Measurements on CsCuS4 (P212121) find a volume of 25.62 Å³/atom (diffraction). r2SCAN+rVV10 predicts that orthorhombic CsCuS4 in No. 19 has an average volume per atom of 25.5 A^3/atom.
DFT-r2SCAN gives the (111) surface plane of cubic V3W in No. 223 a γ_surf of 3.04 J/m^2.